1. Cu3CrTe3S (space group R3m): DFT-r2SCAN abs(C_Q) for S 2.25 MHz, maximum sulfur nuclear quadrupole resonance (NQR) frequency 1.12 MHz
2. BiMgCo3O8 (space group R-3m): r2SCAN+U abs(C_Q) for Mg 0.371 MHz, maximum magnesium nuclear quadrupole resonance (NQR) frequency 0.111 MHz, V_zz(Co) -8.65 ×10²¹ V/m², cobalt electric field gradient (EFG) asymmetry parameter 0.02, abs(C_Q) for Co 87.9 MHz, maximum cobalt nuclear quadrupole resonance (NQR) frequency 18.8 MHz
3. HfIr2Pd (space group P4/mmm): DFT-r2SCAN abs(C_Q) for Pd 36.4 MHz, maximum palladium nuclear quadrupole resonance (NQR) frequency 10.9 MHz
4. CsScPuBr6 (space group P312): r2SCAN+U abs(C_Q) for Sc 10.2 MHz, maximum scandium nuclear quadrupole resonance (NQR) frequency 2.11 MHz, V_zz(Br) -10.6 ×10²¹ V/m², bromine electric field gradient (EFG) asymmetry parameter 0.71, abs(C_Q) for Br 79.0 MHz, maximum bromine nuclear quadrupole resonance (NQR) frequency 42.7 MHz
5. Ac5As2O10Cl (space group C2/m): DFT-r2SCAN abs(C_Q) for Cl 6.51 MHz, maximum chlorine nuclear quadrupole resonance (NQR) frequency 3.56 MHz
6. Ba4As2Se (space group Fd-3m): r2SCAN+rVV10 abs(C_Q) for As 37.6 MHz, maximum arsenic nuclear quadrupole resonance (NQR) frequency 18.8 MHz, V_zz(Se) 0.00 ×10²¹ V/m²
7. CrBr2·2H2O (space group C2/m): r2SCAN+U+rVV10 abs(C_Q) for O 10.1 MHz, maximum oxygen nuclear quadrupole resonance (NQR) frequency 2.87 MHz, V_zz(H) 3.66 ×10²¹ V/m², hydrogen electric field gradient (EFG) asymmetry parameter 0.15, abs(C_Q) for H 0.253 MHz, maximum hydrogen nuclear quadrupole resonance (NQR) frequency 0.199 MHz
8. BaNi2Al3 (space group Cmcm): DFT-r2SCAN abs(C_Q) for Ni 8.04 MHz, maximum nickel nuclear quadrupole resonance (NQR) frequency 4.31 MHz
9. MgPd2CuGa2 (space group P-3m1): DFT-r2SCAN abs(C_Q) for Pd 21.1 MHz, maximum palladium nuclear quadrupole resonance (NQR) frequency 6.34 MHz, V_zz(Cu) 0.47 ×10²¹ V/m², copper electric field gradient (EFG) asymmetry parameter 0.00, abs(C_Q) for Cu 2.50 MHz, maximum copper nuclear quadrupole resonance (NQR) frequency 1.25 MHz
10. CsZnPO4 (space group Pna2_1): DFT-r2SCAN abs(C_Q) for Zn 5.38 MHz, maximum zinc nuclear quadrupole resonance (NQR) frequency 1.54 MHz, V_zz(P) 0.27 ×10²¹ V/m², phosphorus electric field gradient (EFG) asymmetry parameter 0.88
11. Sr2MgGa2 (space group P4/mbm): DFT-r2SCAN abs(C_Q) for Mg 5.60 MHz, maximum magnesium nuclear quadrupole resonance (NQR) frequency 1.68 MHz, V_zz(Ga) 5.01 ×10²¹ V/m², gallium electric field gradient (EFG) asymmetry parameter 0.20, abs(C_Q) for Ga 20.7 MHz, maximum gallium nuclear quadrupole resonance (NQR) frequency 10.4 MHz
12. C4H10BrNO (space group P21/c): r2SCAN+rVV10 abs(C_Q) for N 0.980 MHz, maximum nitrogen nuclear quadrupole resonance (NQR) frequency 0.960 MHz, V_zz(Br) 5.74 ×10²¹ V/m², bromine electric field gradient (EFG) asymmetry parameter 0.57, abs(C_Q) for Br 42.9 MHz, maximum bromine nuclear quadrupole resonance (NQR) frequency 22.6 MHz
13. SrCo2Ge2 (space group I4/mmm): DFT-r2SCAN abs(C_Q) for Co 21.8 MHz, maximum cobalt nuclear quadrupole resonance (NQR) frequency 4.66 MHz, V_zz(Ge) 10.9 ×10²¹ V/m², germanium electric field gradient (EFG) asymmetry parameter 0.09, abs(C_Q) for Ge 51.9 MHz, maximum germanium nuclear quadrupole resonance (NQR) frequency 8.64 MHz
14. Hf2TaRu5Si2 (space group P4/mbm): DFT-r2SCAN abs(C_Q) for Ta 91.8 MHz, maximum tantalum nuclear quadrupole resonance (NQR) frequency 19.7 MHz, V_zz(Si) -1.26 ×10²¹ V/m², silicon electric field gradient (EFG) asymmetry parameter 0.21
15. BaCrO4 (space group P2_1/c): DFT-r2SCAN abs(C_Q) for Cr 5.48 MHz, maximum chromium nuclear quadrupole resonance (NQR) frequency 3.01 MHz; vs measured: BaCrO4 (Pnma): quadrupole coupling 4.9 MHz (for Cr, for ⁵³Cr, at room temperature, by nuclear magnetic resonance, on a powder)
16. CaMo2B6 (space group Immm): DFT-r2SCAN abs(C_Q) for Mo 3.73 MHz, maximum molybdenum nuclear quadrupole resonance (NQR) frequency 1.11 MHz